First-principles data

Task: estimate the PBE+D3 result for aluminum arsenide (at 6 GPa).
Answer: calculated smallest direct gap 2.491 eV
When AlAs (cubic, F-43m) at ambient pressure is measured, the smallest direct gap is 2.95 eV.

Task: estimate the HSE06@PBE result for Mg2SiO4 (space group Fd-3m) (at 5 GPa).
Answer: calculated smallest direct gap 7.247 eV
In experiments on Mg2SiO4 (forsterite, Pnma) at ambient pressure, the band gap is 8.8 eV (298 K, approximate value).

Q: What does r²SCAN+D3(BJ) give for a nanosheet of SnSSe (two layers, parallel, Se over Se)?
A: The calculated smallest direct gap is 1.492 eV.

Task: estimate the HSE06@PBE result for In₂AlN₃ (space group No. 119) (+3.6% uniaxial strain along [001]).
Answer: calculated smallest direct gap 1.396 eV

Task: estimate the PBE0@PBE result for chalcopyrite magnesium germanium arsenide.
Answer: calculated smallest direct gap 2.041 eV

Task: estimate the DFT (LDA) result for Ca₂VN₃ (space group No. 15) (+1.5% biaxial strain in the (001) plane).
Answer: calculated smallest direct gap 1.771 eV

Q: What does vdW-DF-cx give for PtAsF (space group No. 156) (at 2 GPa)?
A: The calculated smallest direct gap is 1.411 eV.

Task: estimate the HSE06@PBE result for zinc silicon nitride (space group No. 156).
Answer: calculated smallest direct gap 2.232 eV

Task: estimate the HSE06@PBE result for c-boron nitride (-1% biaxial strain in the (110) plane).
Answer: calculated smallest direct gap 10.51 eV
In the lab, BN (hexagonal (h-BN), P63/mmc) shows a smallest direct gap of 6.4 eV (film, 300 K, photocurrent spectroscopy).

Task: estimate the HSE06@PBE result for zinc-blende ZnO (+1% biaxial strain in the (111) plane).
Answer: calculated smallest direct gap 2.406 eV
In experiments on unstrained ZnO (zinc blende, F-43m), the band gap is 3.27 eV.

Task: estimate the AM05 result for LiBiTeO₆ (space group No. 74).
Answer: calculated smallest direct gap 0.442 eV

Q: What does DFT (PBE) give for CaCd₂As₂ (space group No. 164)?
A: The calculated smallest direct gap is 0.356 eV.

Task: estimate the GFN1-xTB (tight binding) result for cubic boron arsenide (at 5 GPa).
Answer: calculated smallest direct gap 3.590 eV
Experimentally, BAs (F-43m) at ambient pressure has a smallest direct gap of 4.12 eV (298 K, ellipsometry).

Task: estimate the DFT (r2SCAN) result for InGaPAs (space group P3m1).
Answer: calculated smallest direct gap 0.780 eV

Task: estimate the DFT (PBE) result for a nanosheet of zirconium diselenide (+1.2% uniaxial strain along a shortest lattice vector).
Answer: calculated smallest direct gap 1.052 eV

Task: estimate the DFT (LDA) result for TlYSe₂ (space group No. 166).
Answer: calculated smallest direct gap 1.694 eV

Task: estimate the HSEsol result for ordered ZnS₀.₅Te₀.₅ (space group No. 115) (+3% biaxial strain in the (001) plane, other dimensions held).
Answer: calculated smallest direct gap 1.739 eV

Task: estimate the DFT (PBEsol) result for CuNbWO6 (space group R3).
Answer: calculated smallest direct gap 0.719 eV

Q: What does DFT (LDA) give for Ca₂PBr (space group No. 166)?
A: The calculated smallest direct gap is 1.799 eV.

Q: What does GW (G₀W₀@PBE) give for rutile (titanium dioxide) (+4.5% uniaxial strain along [110])?
A: The calculated smallest direct gap is 3.329 eV.
In the lab, unstrained TiO2 (rutile, P42/mnm) shows a smallest direct gap of 3.2 eV.

Q: What does DFT (PBEsol) give for alpha-quartz silica (+0.5% biaxial strain in the (0001) plane)?
A: The calculated smallest direct gap is 5.975 eV.
When unstrained SiO2 (P42/mnm) is measured, the optical gap is 8.75 eV (single crystal, 290 K, optical absorption threshold).

Task: estimate the GW (G₀W₀@PBE) result for half-Heusler TiNiSi.
Answer: calculated smallest direct gap 2.075 eV

Task: estimate the GW (G₀W₀@PBE) result for gallium phosphide (at 4 GPa).
Answer: calculated smallest direct gap 3.056 eV
Experimentally, GaP (F-43m) at ambient pressure has a smallest direct gap of 2.78 eV (298 K, at zone centre).

Q: What does HSE06@PBE give for hexagonal sodium phosphide (-2% biaxial strain in the (0001) plane)?
A: The calculated smallest direct gap is 1.222 eV.